Calculated properties

| Compound | Space group | Case | Functional | Remark | Result | experiment |
|---|---|---|---|---|---|---|
| orthorhombic KRbSe | #62 | - | the Bethe-Salpeter equation (on r2SCAN's bands) | - | BSE-calculated electron–hole binding energy of the lowest-lying spin-singlet exciton 0.401 eV; energy of the first bright exciton relative to the lowest singlet exciton 21 meV | - |
| orthorhombic CoLiAsO4 | #74 | - | r2SCAN+U | - | volumetric mass density 4.92 g/cm3 | - |
| MgZrNb2S6 | Cm | - | r2SCAN meta-GGA | - | volumetric mass density 4.19 g/cm3; atomisation energy per atom 5.28 eV atom⁻¹; density of states at the Fermi level 0.534 per eV per atom | - |
| perovskite KMgF3 | Pm-3m | +0.8% biaxial strain in the (001) plane | PET-OMAD-S (machine-learned potential) | - | E_strain 0.766 meV per atom; average in-plane normal stress (+ tensile, − compressive) 1.182 GPa | - |
| cubic LiI | #225 | - | DFT (PBE) | - | computed energy gap 4.28 eV | band gap = 6.0 eV |
| ThMnGe | P4/nmm | - | DFT (PBE) | - | largest atomic magnetic moment 2.75 μB; saturation magnetisation μ_0M_s 0.00 T; absolute DOS spin polarization at E_F 0.0 %; energy of the lowest non-ferromagnetic order relative to the ferromagnetic state -48 meV per magnetic atom | - |
| rhombohedral CaLaO4B | #155 | - | r2SCAN meta-GGA | - | formation energy -3.31 eV atom⁻¹ | - |
| Mg5Hg4Sb | P4/mmm | - | r2SCAN+rVV10 | - | volumetric mass density 8.29 g/cm3; E_compound − E_competing phases 77 meV per atom; atomisation energy per atom 1.70 eV atom⁻¹; density of states at the Fermi level 0.31 per eV per atom | - |
| face-centered cubic Ir | - | +3% biaxial strain in the (001) plane | PET-OMat-S (machine-learned potential) | - | V/N 15.0 Å³ per atom | unstrained Ir (Fm-3m): volume = 14.15 Å³/atom (diffraction) |
| alpha-Sn | #227 | +1% biaxial strain in the (001) plane, other dimensions held | PET-OMAD-S (machine-learned potential) | - | lowest Γ-point phonon frequency excluding acoustic modes (imaginary reported as negative) 177.4 cm⁻¹ | - |
| monoclinic VSbO4 | #9 | - | r2SCAN+rVV10 | without LO-TO splitting | top zone-centre optical mode 934 cm⁻¹ | - |
| orthorhombic Ni2MgCa6 | #71 | - | r2SCAN meta-GGA | - | volumetric mass density 2.37 g/cm3; E_compound − E_competing phases 40 meV per atom; atomisation energy per atom 2.65 eV atom⁻¹; density of states at the Fermi level 0.74 per eV per atom | - |
| orthorhombic Ti3SrBa2O9 | #25 | - | DFT (PBE) | - | V/N 13.0 Å³ per atom | - |
| cubic Rb3SbS3 | #198 | - | an optimally tuned hybrid (PBE-based, with a spin-orbit correction) | - | computed lowest direct band gap minus fundamental band gap from the optimally tuned hybrid 0.09 eV | - |
| LaBeGeH | P3m1 | - | HSE06 hybrid DFT | - | magnetic moment per atom 0.00 Bohr magnetons per atom | - |
| B2 TiOs | Pm-3m | - | r2SCAN meta-GGA | - | electron-phonon resistivity at 300 K 4.3 μΩ cm | - |